DFT results

* In₄SSeTe₄ (Pm), fixed Sb₄SSeTe₄ cell: BEEF-vdW density of states within about 0.2 eV of the Fermi level 0.139 states/eV per atom
* strontium germanate (P-1), point defect As_Ge, on the 2i (0.24, 0.2, 0.86) site: r²SCAN with HSE06 band edges zero phonon line (hole capture at charge -1) 3.24 eV, relaxation energy (hole capture at charge -1) 1.47 eV, mean phonon energy (hole capture at charge -1) 47 meV, lower bound on the Huang Rhys factor (hole capture at charge -1) 31.6, classical barrier to nonradiative capture (hole capture at charge -1) 0.54 eV, emission peak if radiative (hole capture at charge -1) 1.77 eV
* AgLaMg₂ (F-43m), point defect Al_Mg (next to 4 Ag and 4 Mg), site fraction 1/16: PET-OMat-S (machine-learned potential) substitution energy -0.13 eV
* alpha-tin monoxide, point defect N_O: HSE06 transition level above valence band (0/-1) 0.11 eV
* BiMgCa₂Sb (Cmc2₁), electron carriers: r²SCAN + spin-orbit coupling (remark: The undoped crystal's own electrons and holes change the coefficient by 10 μV/K or more up to 10¹⁹ per cm³ at 600 K and up to 10¹⁹ at 900 K, and the second set's often at heavier doping and lower temperature too. Those values hang on the gap, and on giving electrons and holes the same relaxation time. r2SCAN usually makes a gap too narrow. HSE06 gives these bands a gap of 0.35 eV) Seebeck coefficient at 300 K (doping 1e+18 per cm³) -389 μV/K, Seebeck coefficient at 300 K (doping 1e+19 per cm³) -203 μV/K, Seebeck coefficient at 300 K (doping 1e+20 per cm³) -63 μV/K
* niobium ditelluride (P-6m2): r²SCAN+rVV10 volume 27.5 Å³/atom; vs experiment: NbTe2 (C2/m): volume 26.20 Å³/atom (diffraction)
* amorphous Si40Al30P30 oxide: r²SCAN+rVV10 (remark: a learned potential made the glass; this method failed its lab check; its conductivities tend to be low) Allen-Feldman thermal conductivity (600 K) 1.08 W/(m K)
* MgRuSi2 (Cmcm): r2SCAN field gradient Vzz (Mg) -2.76 ×10²¹ V/m², field gradient's asymmetry (Mg) 0.42, quadrupole coupling size (Mg) 13.3 MHz, highest NQR line (Mg) 3.86 MHz, field gradient Vzz (Ru) 9.63 ×10²¹ V/m², field gradient's asymmetry (Ru) 0.09
* InPdMg₅ (P4/mmm): revTPSS volume 21.1 Å³/atom
* CuIrMg (Imma): r2SCAN (remark: metallic, and in good metals electrons carry most of the heat) bulk over shear modulus 2.46, longitudinal sound speed 4.83 km/s, transverse sound speed 2.48 km/s, mean sound speed 2.77 km/s, Debye temperature 335 K, minimum lattice thermal conductivity 0.89 W/(m K)
* monoclinic chromium triiodide, T = 600 K: r²SCAN+U+rVV10 lattice thermal conductivity within one 100 nm grain (a) 1.3 W/(m K), lattice thermal conductivity within one 100 nm grain (b) 1.3 W/(m K), lattice thermal conductivity within one 100 nm grain (c) 0.37 W/(m K)
* ordered CdSe₀.₅Te₀.₅ (I-42d), P = 2 GPa: PBEsol volume 29.8 Å³/atom